Simulation summary

Mg5Ge4Te9 (P-3m1) by HSEsol → calculated VBM–CBM gap 0.59 eV
PdGeS3 (C2/m) by HSE → calculated VBM–CBM gap 2.17 eV
Ti2ZrC3 (Immm), [100]–[001] shear strain: +3.6% by GGA-PBEsol → calculated VBM–CBM gap 0.00 eV
Au4Ca3Sr3 (Amm2) by r²SCAN → calculated VBM–CBM gap 0.00 eV
AlSiP (P3m1), -3% uniaxial strain along [0001] by GW (G₀W₀@r2SCAN) → calculated VBM–CBM gap 1.65 eV
Y3Ge6N11 (P4bm) by r2SCANh → calculated VBM–CBM gap 3.99 eV
Ta2O4.833Se0.167 (C2/c), random solid solution by HSE → calculated VBM–CBM gap 2.56 eV
In2GaAlAs4 (Cm), on the lattice of In2GaAlSb4 by r2SCAN+D3(BJ) → calculated VBM–CBM gap 0.00 eV
Ta4CaO11 (P6_322), r²SCAN-relaxed geometry by B3LYP → calculated VBM–CBM gap 5.45 eV [measured: band gap 4.5 eV (optical transmission)]
WCaBa2O6 (I4/m) by HSE → calculated VBM–CBM gap 4.35 eV [measured: optical gap 3.6 eV (at room temperature, from the onset of optical absorption)]
Bi2Tl2Ca (P6_3/mmc) by HSE12 → calculated VBM–CBM gap 0.00 eV
Ta2Pb2O7 (Cmc2_1) by HSE → calculated VBM–CBM gap 3.95 eV